{"formula": "Ta4Pt", "sg": "Fmmm", "xc": "EAM (force field)", "remark": "doubtful: it relaxed to a cell whose proportions differ from the given one's by over 8%", "bulk modulus B [GPa]": 194}
{"formula": "dhcp Pd", "xc": "DFT (LDA)", "bulk modulus B [GPa]": 226, "experiment": "Pd (fcc, Fm-3m): bulk modulus = 190.9 GPa"}
{"formula": "AuV6Si", "sg": "Pm-3, #200", "xc": "DFT-r2SCAN", "bulk modulus B [GPa]": 205}
{"formula": "CO2", "sg": "Pa-3", "xc": "r2SCAN+rVV10", "bulk modulus B [GPa]": 13, "experiment": "bulk modulus = 6.1 GPa (I)"}
{"formula": "Pt7Ni2", "sg": "Fmmm, #69", "xc": "DFT-r2SCAN", "remark": "doubtful", "bulk modulus B [GPa]": 252}
{"formula": "Zn8RhSi7Sb16", "sg": "I-4, #82", "xc": "DFT-PBEsol", "bulk modulus B [GPa]": 57}
{"formula": "Mg3V5O16B4", "sg": "P1, #1", "xc": "r2SCAN+U", "bulk modulus B [GPa]": 159}
{"formula": "ZnMg2La", "sg": "F-43m, #216", "xc": "DFT-r2SCAN", "bulk modulus B [GPa]": 46}
{"formula": "C32H28MnO10", "sg": "P-1, #2", "xc": "r2SCAN+rVV10", "bulk modulus B [GPa]": 20}
{"formula": "Ca8PtIn2", "sg": "C2/m", "xc": "DFT-r2SCAN", "bulk modulus B [GPa]": 29}
{"formula": "Pt3In2Sn", "sg": "P6/mmm", "xc": "DFT-r2SCAN", "bulk modulus B [GPa]": 138}
{"formula": "RuCu2EuSr2O8", "sg": "P4/mmm, #123", "xc": "DFT-r2SCAN", "bulk modulus B [GPa]": 148}
{"formula": "Pd6NiAl2", "sg": "Fmmm", "xc": "SevenNet-0 (machine-learned potential)", "remark": "doubtful: it relaxed to a cell whose proportions differ from the given one's by over 8%", "bulk modulus B [GPa]": 154}
{"formula": "AgPdTi4", "sg": "Cmmm, #65", "xc": "MACE-MPA-0 (machine-learned potential)", "bulk modulus B [GPa]": 133}
{"formula": "CaTa2O3(PO4)2", "sg": "C2/c", "xc": "DFT-r2SCAN", "bulk modulus B [GPa]": 98}
{"formula": "CuTiHf2", "sg": "P4/mmm, #123", "xc": "DFT-r2SCAN", "bulk modulus B [GPa]": 121}
{"formula": "sulvanite-type TaCu3Se4", "xc": "DFT-r2SCAN", "bulk modulus B [GPa]": 38}
{"formula": "C38H32As2", "sg": "C2, #5", "xc": "r2SCAN+rVV10", "bulk modulus B [GPa]": 10}
{"formula": "Au3NiHf2", "sg": "P4mm, #99", "xc": "DFT-r2SCAN", "bulk modulus B [GPa]": 175}
{"formula": "Mg3P2O8", "sg": "Cmce, #64", "xc": "DFT-r2SCAN", "bulk modulus B [GPa]": 139, "experiment": "Mg3P2O8 (chopinite (Mg-sarcopside), Mg3P2O8-II, P21/c): bulk modulus = 81.6 GPa (powder, 300 K, synchrotron energy-dispersive XRD)"}
{"formula": "Ba2Sr2InGa3Al4", "sg": "I4mm", "xc": "PET-OMat-S (machine-learned potential)", "bulk modulus B [GPa]": 28}
{"formula": "Ga3BN4", "sg": "P-43m, #215", "xc": "DFT-r2SCAN", "bulk modulus B [GPa]": 231}
{"formula": "C8H10K2O10", "sg": "P21/c, #14", "xc": "r2SCAN+rVV10", "bulk modulus B [GPa]": 29}
{"formula": "As4O2Se3S", "sg": "P1, #1", "xc": "HSE06+D3(BJ)", "bulk modulus B [GPa]": 21}
{"formula": "AlZnAu2Mg", "sg": "P3m1, #156", "xc": "DFT-r2SCAN", "bulk modulus B [GPa]": 100}
{"formula": "SnSb4Te7", "sg": "P-3m1", "xc": "r2SCAN+rVV10", "bulk modulus B [GPa]": 33}
{"formula": "TaIr4Al3", "sg": "P4/mmm", "xc": "DFT-r2SCAN", "bulk modulus B [GPa]": 266}
{"formula": "Ni4Ti3Sb4", "sg": "I-42m, #121", "xc": "DFT-r2SCAN", "bulk modulus B [GPa]": 125}
{"formula": "MgVIr2", "sg": "P4/mmm", "xc": "DFT-r2SCAN", "bulk modulus B [GPa]": 190}
{"formula": "Al6GaBN8", "sg": "P-4m2, #115", "xc": "PET-OMat-S (machine-learned potential)", "bulk modulus B [GPa]": 200}
{"formula": "Y3SiO", "sg": "Pnma, #62", "xc": "DFT-r2SCAN", "bulk modulus B [GPa]": 88}
{"formula": "Sc3TiN4", "sg": "Cmmm", "xc": "DFT-r2SCAN", "bulk modulus B [GPa]": 234}